{"formula": "C6H4O2NBr", "sg": "P-1", "xc": "HSE06 hybrid DFT", "calculated min. direct gap [eV]": 3.42, "calculated Eg^SOC [eV]": 3.31}
{"formula": "Be2AlGe2N5", "sg": "P21", "xc": "r2SCAN meta-GGA", "calculated min. direct gap [eV]": 4.16}
{"formula": "Ni3MnO6", "sg": "R3", "xc": "r2SCANh", "calculated min. direct gap [eV]": 1.95, "D_calc [g/cc]": 5.96, "decomposition energy ΔEd (compound minus competing phases) [meV/atom]": 24}
{"formula": "Cu2HgGeTeS3", "sg": "Cm", "xc": "HSE06 hybrid DFT", "calculated min. direct gap [eV]": 0.88}
{"formula": "BaSrOTe", "sg": "Cmcm", "xc": "HSE06 hybrid DFT", "calculated min. direct gap [eV]": 2.95, "calculated Eg^SOC [eV]": 2.84, "calculated SOC-corrected minimum direct gap [eV]": 2.84}
{"formula": "Ra2MnBr6", "sg": "P21/c", "xc": "HSE06 hybrid DFT", "calculated min. direct gap [eV]": 4.83, "calculated Eg^SOC [eV]": 4.77}
{"formula": "C2H6N2O", "sg": "P212121", "xc": "r2SCAN+rVV10", "calculated min. direct gap [eV]": 5.51}
{"formula": "Ca2BrClF2", "sg": "P4mm", "xc": "r2SCAN+rVV10", "calculated min. direct gap [eV]": 5.89}
{"formula": "LaYBr6", "sg": "C2/m", "xc": "HSE06 hybrid DFT", "calculated min. direct gap [eV]": 4.63, "calculated Eg^SOC [eV]": 4.41}
{"formula": "Rb3Ce3ZrS8", "sg": "R-3m", "xc": "HSE06 hybrid DFT", "calculated min. direct gap [eV]": 2.52}
{"formula": "LiNbMoO6", "sg": "Pbcn", "xc": "r2SCANh", "calculated min. direct gap [eV]": 4.05, "calculated Eg^SOC [eV]": 3.95, "D_calc [g/cc]": 4.74, "decomposition energy ΔEd (compound minus competing phases) [meV/atom]": 10}
{"formula": "half-Heusler YPtSb", "measured": "band gap 0.16 eV (high-temperature resistivity)", "xc": "HSE06 hybrid DFT", "calculated min. direct gap [eV]": 0.87, "D_calc [g/cc]": 9.53, "decomposition energy ΔEd (compound minus competing phases) [meV/atom]": -203}